Calculated properties

Formula & Symmetry & System & expt. & Method & V/N [Å3/atom] \\
\hline
intermetallic MgSc$_{4}$Al$_{5}$ & No. 123 & -1.5% (001) biaxial strain & - & r²SCAN+D3(BJ) & 18.7 \\
LuFCl2 & C2/c & - & - & r²SCAN-L & 19.4 \\
Pt$_{2}$VTeSe$_{5}$ & No. 8 & - & - & WC & 21.2 \\
Ti2V3P5 & Cmcm & - & - & r²SCAN+rVV10 & 14.7 \\
Sc$_{4}$N$_{2}$S$_{3}$ & No. 12 & - & - & r²SCAN & 17.4 \\
intermetallic Mg$_{4}$NiPt$_{2}$ & No. 166 & - & - & r²SCAN & 16.9 \\
intermetallic Ta$_{2}$Ir & No. 139 & - & - & revTPSS & 16.6 \\
H$_{5}$NCl$_{2}$ & No. 44 & - & - & PBEsol+D3(BJ) & 13.1 \\
Na2LiS3 & Cm & - & - & r²SCAN & 22.1 \\
Al$_{3}$P$_{2}$As & No. 44 & - & - & r²SCAN & 21.2 \\
LiNiPaS$_{3}$ (lithium nickel protactinium sulfide) & No. 11 & - & - & r²SCAN & 18.1 \\
La$_{2}$Y$_{2}$CBi$_{2}$ & No. 139 & - & - & r²SCAN+rVV10 & 28.4 \\
Sb2TeS2 & Pnma & - & - & r²SCAN+rVV10 & 29.4 \\
CaCoTeO5 & C2/c & - & - & HSE & 13.2 \\
DyCo12B6 & R-3m & - & - & r²SCAN & 9.7 \\
C8H16HgMnN12S8 & I-4 & - & volume = 13.79 Å³/atom (293 K, diffraction) & r²SCAN+rVV10 & 13.1 \\